Computed values

According to r²SCAN, Lu3Tl5 in Cmcm has a number of electrons in occupied 6p states per Tl atom of 2.0 and a centroid of the occupied Tl 6p PDOS (E_F = 0) of -2.87 eV.

According to r²SCAN, SnRh₃CaGe in P6̄m2 has a product of resistivity and electron mean free path along the least favourable axis of 32.9 ×10⁻¹⁶ Ω m².

At the r2SCAN+rVV10 level, CuAgCs₂Br₄ in Fddd shows a number of electrons in occupied 4p states per Br atom of 5.6 and a Br 4p-band center vs. VBM (occupied states) of -3.01 eV.

At the r²SCAN level, CrNiCe₂S₅ in Cmc2₁ shows a site-resolved magnetic moment (Ni) of -0.91 μ_B and a site-resolved magnetic moment (Cr) of 3.04 μ_B.

At the r²SCAN level, NaTbS2 in R-3m shows a hole effective mass in the ab plane of 0.88 m_0 and a m_h* (∥ c) of 2.1 m_0.

At the optB86b-vdW level, Ga₄IrCo₃ in Pmmm shows a magnetic moment per atom of 0.07 μB/atom.

According to r2SCAN+U+rVV10, ScCo₂RbBr₈ in C2/m has a ΔE_hull of 79 meV/atom and a crystallographic density D_x of 3.89 g/cm³.

At the r2SCAN+rVV10 level, a film of NiSi(011) on hexagonal BN(0001) (remark: this method failed a lab check: work of separation) shows a work of interfacial separation of 0.37 J m⁻².

At the r²SCAN level, ZrHfCSe in P3̄m1 shows a centroid of the occupied Se 4p PDOS (E_F = 0) of -4.93 eV.

At the r²SCAN level, a neutral P vacancy in sarcopside-type Mg₃P₂O₈ (P-rich) shows a formation energy of the unrelaxed defect of 16.47 eV and a total magnetic moment change ΔM of 1 μ_B.

According to DFT-LDA, a (1 0 0) slab of HgCdOSe in Pca2₁ (6.7 Å film) has a CBM depth below vacuum of 5.08 eV.

At the r2SCAN+U shifted to the HSE06 gap level, Li6V2OF11 in P1 shows a calculated absorption threshold measured from the band-gap energy of 0.01 eV, a threshold energy for direct absorption of 10 per micrometer of 2.86 eV, a coefficient of direct absorption for 589 nm light of 0.00 per μm and a photovoltaic efficiency limit of a 0.5 μm film from direct optical transitions of 4.5 %.

At the r²SCAN level, the (001) surface of ZrGa2 in Cmmm (ending in 3 Ga over Zr2Ga and, on the other side, ending in Zr2Ga over 3 Ga) shows an average surface energy of 1.92 J m⁻² and a mean direction-averaged surface stress (tensile positive) of 1.3 N/m.

According to vdW-DF-cx, WHgO₄ in I4₁/a has a V/N of 12.9 Å³ per atom. As measured, WHgO4 (C2/c) has a volume of 13.47 Å³/atom (295 K, diffraction).

At the r2SCAN+rVV10 level, P-4m2 InGaP2(112) [zincblende (110)] on Pmc21 AlGaN2(100) [wurtzite (11-20)] shows a work of interfacial separation of 1.29 J m⁻², a minimum interfacial distance of 1.80 Å and an interface dipole potential of 0.15 eV.

At the r2SCAN with spin–orbit coupling level, K4BeP2 in R-3m shows an intrinsic Seebeck coefficient at 900 K of -794 uV/K.